Task: estimate the r²SCAN+U result for Ni1 O8 Ru1 Sr4 [Cmmm].
Answer: calculated E_g 0.00 eV

Task: estimate the r²SCANh result for tetragonal bismuth oxyiodide [P4/nmm].
Answer: calculated E_g 2.42 eV
Experimentally, BiOI (P4/nmm) has a band gap of 1.9 eV (tetragonal, powder, UV-vis diffuse reflectance).

Task: estimate the HSE06@PBE result for ordered Na0.5Li1.5CO3 [C2/m].
Answer: calculated E_g 5.76 eV

Q: What does DFT (LDA) give for Co1 Ge4 Ni1 Pd2 [Pm] (+1.5% uniaxial strain along [001])?
A: The calculated E_g is 0.00 eV.

Task: estimate the DD-RSH-CAM with spin-orbit coupling result for Na2ZnGeS4 [Pc].
Answer: calculated E_g 4.74 eV

Q: What does DFT-HSE06 give for zinc-blende beryllium telluride (+0.5% uniaxial strain along [111])?
A: The calculated E_g is 2.61 eV.
Experimentally, unstrained BeTe (zincblende, F-43m) has a band gap of 2.7 eV.

Task: estimate the WC result for zinc-blende aluminum phosphide [F-43m].
Answer: calculated E_g 1.46 eV
Experimentally, it has a band gap of 2.4 eV (zincblende, indirect).

Task: estimate the DFT-r2SCAN result for Co3Be2Si [Immm].
Answer: calculated E_g 0.00 eV

Task: estimate the DFT-r2SCAN result for TaW2 [I4/mmm] (on the lattice of TaNi2).
Answer: calculated E_g 0.00 eV

Q: What does DFT-HSE06 give for SrMg4PbSb2 [R-3m]?
A: The calculated E_g is 0.66 eV.

Task: estimate the DFT-HSE06 result for LiGe2N3 [Cmc21].
Answer: calculated E_g 2.97 eV

Q: What does DFT-HSE06 give for Ag1 I5 Pd1 Rb2 [P4/mmm]?
A: The calculated E_g is 0.61 eV.

Q: What does HSE06@PBE give for rutile tin dioxide [P42/mnm] (-1.5% biaxial strain in the (001) plane)?
A: The calculated E_g is 2.91 eV.
Experimentally, SnO2 (P42/mnm) has a band gap of 3.7 eV (n-type).

Task: estimate the DFT-r2SCAN result for Au2 Sb4 Te3 [P-3m1].
Answer: calculated E_g 0.00 eV

Task: estimate the DFT-HSE06 result for N3 P1 Si1 [Pna21].
Answer: calculated E_g 5.79 eV

Q: What does rev-vdW-DF2 give for Be1 Cl4 Tl1 [P-3]?
A: The calculated E_g is 1.28 eV.